Simulation summary

LDA run on beta-MgPd3 (111) (Pm-3m), film thickness 9.0 Å (remark: doubtful: it includes the strain energy of another functional's geometry) finished: surface energy γ = 1.61 J/m^2
r²SCAN+U ΔSCF, scaled to measurement run on SrAl2S4 (I-4) finished: estimated lowest Eu²⁺ 4f→5d absorption energy = 2.84 eV
PBE run on BaTaAu4Al4 (P4mm), neutral Au-on-Al antisite (site 2 of 3), 30-atom cell, from the pure elements finished: ΔEf = 0.31 eV
PBEsol run on rhombohedral NbTaVC2 (R3m) finished: lowest zone-center optical phonon frequency (negative if imaginary) = 121.0 cm^-1, phonon-limited in-plane resistivity ρab at 300 K = 17.65 μΩ·cm, phonon-limited resistivity along the c axis at 300 K = 13.74 μΩ·cm, λ = 0.370, 300 K electron mean free path = 8.234 nm
harmonic phonons (r²SCAN+U, with PBEsol+U's Born charges) run on rhombohedral FeF3 (R-3c) finished: lowest q = 0 optical phonon wavenumber at the r2SCAN+U level (negative for an unstable mode) = 110 cm^-1, r2SCAN+U maximum zone-center phonon frequency without the nonanalytic correction = 634 cm^-1, lowest vibrational frequency among modes that double the unit cell (r2SCAN with Hubbard U, negative for an unstable mode) = 71 cm^-1, r2SCAN+U most negative phonon frequency (0 if no imaginary modes) = 0 cm^-1, maximum phonon frequency ω_max calculated with r²SCAN+U = 661 cm^-1, average phonon frequency (r2SCAN+U) = 294 cm^-1
r²SCAN+rVV10 run on tetragonal U2CoSb4 (P-4m2) finished: density = 9.86 g cm⁻³, energy above the convex hull of competing phases = -12 meV/atom, cohesive energy (E_coh) = 4.51 eV/atom, electronic DOS g(EF) = 0.76 per eV per atom
r2SCAN run on antifluorite Rh2P finished: cell volume per atom = 13.9 Å^3/atom; vs measured: volume 13.90 Å³/atom (diffraction)
PBEsol+DMFT at 600 K, paramagnetic run on rhombohedral MnSi(BO3)2 (R-3), double counting: following, kelvin: 600 finished: PM-phase electronic gap within DMFT = 6.1 eV, maximum persistent local moment μ_loc (one Cartesian component, paramagnetic DMFT) = 4.9 Bohr magnetons, largest instantaneous local magnetic moment along one axis from DMFT = 4.90 Bohr magnetons
r2SCAN run on rhombohedral Mg4VO5 (R-3m) finished: E_form = -2.82 eV/atom
r²SCAN+rVV10 run on HgBr2 (C2/m) finished: density = 6.32 g cm⁻³, cohesive energy (E_coh) = 1.77 eV/atom; vs measured: HgBr2 (Cmc21): density 6.11 g/cm³ (298 K), cohesive energy 1.57 eV per atom (heats of formation)
r²SCAN+rVV10 run on rhombohedral Ba3Pt2Sb2 (R-3m) finished: total magnetic moment per atom = 0.00 μB per atom
r2SCAN run on hexagonal TaP (P-6m2) (remark: doubtful) finished: resistivity ρ at 300 K = 20.3 μΩ·cm; vs measured: TaP (I41md): resistivity 77.98 μΩ cm (single crystal, in the basal plane, 300 K, dc transport in a PPMS)
PBEsol run on TiNbB (P3m1) (remark: without LO-TO splitting) finished: ω_max(Γ) = 588 cm^-1
r2SCAN run on CuNbCl6 (R-3) finished: total magnetic moment per atom = 0.00 μB per atom
PBE+D3(BJ) run on rhombohedral CdCl2 (R-3m) finished: lowest zone-center optical phonon frequency (negative if imaginary) = 127.3 cm^-1, lattice thermal conductivity at 300 K, averaged over x, y and z = 2.300 W/m·K, lattice contribution to the thermal conductivity normal to the c axis at 300 K = 3.003 W/m·K, c-axis component of the lattice thermal conductivity tensor at 300 K = 0.894 W/m·K, κl,avg (300 K, no isotope scattering) = 2.315 W/m·K
r²SCAN+rVV10 run on monoclinic LiYI4 (P2/m) finished: electron density-of-states effective mass = 1.68 m_0, m*e along the lightest axis = 0.37 m_0, effective electron mass mn* in the direction of largest mass = 26.65 m_0, splitting between the lowest and next conduction bands at the conduction band minimum = 1.44 eV, m*_DOS,h = 2.62 m_0, mh* along the lightest direction = 0.63 m_0
PBE+D3 run on LiF (remark: doubtful) finished: hole effective mass mh* harmonically averaged over directions = 2.349 m_0
r2SCAN run on rhombohedral RbBiF6 (R-3) finished: E_form = -2.40 eV/atom
r²SCAN+U run on CoSbF6 (R-3) finished: E_form = -2.32 eV/atom
r2SCAN run on cubic Tc3As7 (Im-3m) finished: total magnetic moment per atom = 0.00 μB per atom
HSE06 run on monoclinic K2ZnSiO4 (Pc) finished: computed bandgap energy = 5.39 eV
PBEsol run on tetragonal ordered SrZr0.5Ti0.5O3 (I4/m) finished: static dielectric constant = 73.8
r2SCAN run on Ti2VC2 (Cm) finished: E_form = -0.81 eV/atom
PET-OMAD-S+D3(BJ) (machine-learned potential) run on trigonal WSSe (P-3m1), ultrathin sheet, 3 monolayers finished: energy of cleavage = 0.95 J/m^2